With PBE, we obtain for Li2(N3)Br in Ibam a ΔE_f of -0.6 eV per atom.
With PBEsol+DMFT at 600 K, paramagnetic, we obtain for titanium(III) oxyfluoride in C2/m, monoclinic (double counting: following, kelvin: 600) a theoretical paramagnetic-phase band gap from dynamical mean-field theory of 0.0 eV, a m*/m_DFT from DMFT of 1.5, a linear specific-heat coefficient γ (DMFT, per f.u.) of 4.1 mJ/(mol K²), a maximum single-axis long-lived local moment of the paramagnetic phase from DMFT of 0.3 μB and a largest instantaneous local magnetic moment along one axis from DMFT of 1.35 μB.
Calculations on polar corundum gallium iron oxide with r2SCAN+U yield a volumetric mass density of 5.81 g/cc and an E_hull (compound itself excluded from the hull) of 28 meV/atom. Experimentally, FeGaO3 (Pna21) has a density of 5330 kg/m³, or 5.33 g/cm³.
With r²SCAN, we obtain for ordered ZrSb0.5As0.5 in R3m, rhombohedral a volumetric mass density of 7.03 g/cc, an E_hull (compound itself excluded from the hull) of 47 meV/atom, a cohesive energy of 5.29 eV per atom and a density of states at the Fermi level of 0.10 per eV per atom.
Calculations on gamma-indium(II) selenide in R3m, rhombohedral with HISS yield a theoretical bandgap energy E_g from HISS of 1.47 eV and a theoretical HISS minimum direct gap minus fundamental gap of 0.00 eV. In the lab, InSe (R3m) shows a band gap of 1.32 eV (rhombohedral, indirect).
With PBEsol, we obtain for TiAl3-type Ga3Nb (+1.5% (001) biaxial strain, out-of-plane dimension fixed) a (ρλ)_c of 36.57 10⁻¹⁶ Ω m², a strain energy of 7.569 meV/atom and a mean in-plane normal stress in the tension-positive convention of 5.029 GPa.
With r²SCAN, we obtain for Co2Ca3O6 in R-3c, rhombohedral a site magnetic moment (max.) of 2.85 μB. As measured, Co2Ca3O6 (R-3c) has an ordered moment of 5.25 μB (trigonal, single crystal, for Co, magnetometry).
With r2SCAN+rVV10, harmonic, we obtain for ZrTiTe4 in P-3m1 a r2SCAN wavenumber of the lowest Γ-point optical phonon (negative when imaginary) of 26 cm^-1, a r2SCAN frequency of the highest-lying Γ phonon before the LO-TO correction of 258 cm^-1, a lowest r2SCAN vibrational frequency among modes that double the unit cell (negative for an imaginary mode) of 18 cm^-1, a largest imaginary phonon frequency from dispersion-corrected r2SCAN (given as negative, 0 if none) of 0 cm^-1, an upper limit of the r2SCAN phonon spectrum of 259 cm^-1 and an average phonon frequency (r2SCAN) of 122 cm^-1.
Calculations on β-AgLi in Pm-3m, cubic with r²SCAN yield an average volume per atom of 15 Å³ per atom. Experiment gives AgLi (Pm-3m) a volume of 15.90 Å³/atom (diffraction).
Calculations on Mo3Ta in P4/mmm, tetragonal with PBEsol yield a ΔE_f of -0.1 eV per atom.
With r2SCAN+D4, we obtain for As3S6I in P-1, triclinic a volumetric mass density of 3.11 g/cc and an E_hull (compound itself excluded from the hull) of 96 meV/atom.
Calculations on Tl2HgHfSe4 in I-42m with HSE06 yield a theoretical minimum direct band gap of 1.89 eV.
With PBE, we obtain for L10 GaTi a density of states N(E) averaged over approximately E_F ± 0.2 eV of 0.731 states/eV per atom and a mean Fermi velocity ⟨v_F⟩ of 4.135 10⁵ m/s.
With r2SCAN+rVV10, we obtain for SnHgLi2Te4 in I-42m, tetragonal an average volume per atom of 32 Å³ per atom.
Calculations on lithium zinc arsenide in P4/nmm, tetragonal with HSE06 yield a theoretical band gap of 1.4 eV. When LiZnAs (F-43m) is measured, the band gap is 1.51 eV (300 K, optical absorption edge).
With WC, we obtain for ZrHfSr2O6 in Amm2, orthorhombic a theoretical min. direct gap of 3.752 eV.
With r2SCAN+rVV10, we obtain for BaMg4Hg5 in R-3m a solar-weighted absorptance of a planar surface of 23 %, a plasmonic figure of merit −ε′/ε″ at 633 nm of 0.94, a reflectivity R(λ = 633 nm) of 79 %, a visible light transmission (VLT) at 10 nm film thickness of 19 % and an absolute reflectance anisotropy between polarizations at 633 nm of 8 points.
With r²SCAN, we obtain for Cu2HgS3 in Imm2 a ΔE_f of -0.2 eV per atom.
Calculations on Ir2CaP2 in P3_221, trigonal with Boltzmann equation in r2SCAN yield an orientationally averaged κ_lat at 300 K from r2SCAN of 4.91 W/m·K.
With r2SCAN+rVV10, we obtain for Ca2As in I4/mmm (remark: only rough, in a semimetal) a plasma frequency anisotropy ω_p,mid/ω_p,max along the principal axes of 1.
Calculations on a freestanding sheet of β-zirconium nitride bromide (2L) with PBE+D3(BJ) yield an electron effective mass of 0.58 mₑ.
With a learned potential, quasi-harmonic to first order, on a structure that the potential relaxed and DFT didn't, we obtain for TiP2S6 in Fdd2, orthorhombic a mean linear thermal expansivity at 300 K calculated with a machine-learned force field (MLFF) of 9.9 ppm/°C, an average coefficient of linear thermal expansion between 300 and 1000 K from a machine-learned interatomic potential of 10.6 ppm/°C, a Grüneisen parameter γ at 300 K (MLIP) of 0.31, a constant-volume temperature derivative of pressure at 300 K from a machine-learned force field of 0.45 MPa/K, a linear thermal expansion coefficient along the a axis at 300 K from a machine-learning potential of 16.4 ppm/°C and a linear thermal expansivity parallel to b at T = 300 K (machine-learned force field) of 8.4 ppm/°C.
Calculations on discandium carbide in P-3m1, trigonal with PBEsol yield a min. optical phonon freq. at Γ (imag. as negative) of 211.0 cm^-1.
Calculations on LuPbTlF6 in P-6, hexagonal with HSE06 yield a theoretical minimum direct band gap of 3.89 eV, a volumetric mass density of 8.62 g/cc and an E_hull (compound itself excluded from the hull) of 50 meV/atom.
With PBEsol, we obtain for Zn3Hf in I4/mmm, tetragonal (same cell size and shape as HfAl3) a ρλ perpendicular to the c-axis of 7.861 10⁻¹⁶ Ω m² and a (ρλ)_c of 7.481 10⁻¹⁶ Ω m².
Calculations on iron titanium trioxide in R3c, rhombohedral with r²SCAN yield an average volume per atom of 10 Å³ per atom. In experiments on FeTiO3 (R-3), the volume is 10.53 Å³/atom (diffraction).
With r²SCAN, we obtain for the (110) facet of half-Heusler BiNiMg in F-43m, cubic (without spin polarization) an E_surf of 0.9 J/m2.
With r²SCAN, we obtain for Cd2Pr in P6/mmm, hexagonal an average volume per atom of 26 Å³ per atom. As measured, Cd2Pr (P-3m1) has a volume of 25.29 Å³/atom (diffraction).
Calculations on Be3Co2Si in I4/mmm, tetragonal with r²SCAN yield a magnetic moment per atom of 0.1 Bohr magnetons per atom.
Calculations on T2-Al2MgC2 (+1.6% (11-20) biaxial strain, out-of-plane dimension fixed) with PBEsol (remark: doubtful) yield a hole conductivity effective mass (directional harmonic mean) of 0.620 mₑ.
With r²SCAN, we obtain for InPd2Pr in P6_3/mmc, hexagonal (remark: 4f levels left out) a theoretical band gap of 0.0 eV.
Calculations on Be2NaKF6 in P1, triclinic with r2SCAN+rVV10 yield an average volume per atom of 14 Å³ per atom.